GeSi4C (P3m1) by rev-vdW-DF2 → density of states within about 0.4 eV of the Fermi level 0.250 states/eV per atom
CuScBaTe3 (P21/m) by AM05 (remark: doubtful: the gap is so narrow that the bands may be inverted) → hole mass (harmonic mean over directions) 0.402 m_e
AlCa6N5 (P63/mcm), n-type carriers by HSE06 + spin-orbit coupling → highest power factor over relaxation time (300 K) 2.5 ×10¹⁰ W/(m K² s), highest power factor over relaxation time (600 K) 7.1 ×10¹⁰ W/(m K² s), highest power factor over relaxation time (900 K) 13 ×10¹⁰ W/(m K² s)
YbCmV2O8 (I-4m2) by r2SCAN shifted to the HSE06 gap → refractive index at long wavelengths 1.94, electronic permittivity 3.78, refractive index at 589 nm 1.98, birefringence at long wavelengths 0.128, birefringence at 589 nm 0.135, Abbe number 36
HfScAgS4 (Imma) by HSE06 + spin-orbit coupling → undoped conductivity over relaxation time (900 K) 0.00036 ×10¹⁸ per Ω m s
Co3Si4 (C2/m) by r²SCAN → log moment slope with log volume 5.18, hydrostatic bulk modulus 171 GPa
AgPdGaO4 (Imma) by r²SCAN → shear modulus 41.4 GPa, Young's modulus 115 GPa, Poisson ratio 0.38, density 6.95 g/cm³, hydrostatic bulk modulus 162 GPa, universal anisotropy index 0.53
(NH4)2Fe3(P2O7)2·2H2O (P21/c) by r2SCAN+U+rVV10 → volume 9 Å³ per atom [expt.: volume = 9.66 Å³/atom (173 K, diffraction)]
V2PaCsO7 (P4/mmm) by r²SCAN → energy above hull 89 meV/atom, cohesive energy 6.21 eV/atom, density 6.30 g/cm³, formation energy with spin-orbit coupling -2.921 eV/atom
Rh6MoNb (P4/mmm) by r²SCAN → absorption of a small sphere in water (400 to 700 nm) 6.0 μm²/μm³, absorption of a small sphere in water (700 to 1350 nm) 2.2 μm²/μm³
MnYCsCl6 (P312) by BEEF-vdW → calculated band gap 2.8 eV
monolayer MoSe2 on Ir(110) by r2SCAN+rVV10 with HSE06 band edges (remark: this method failed a lab check: a barrier's change between two contacts, against spectra) → electron barrier 0.894 eV, hole barrier 0.911 eV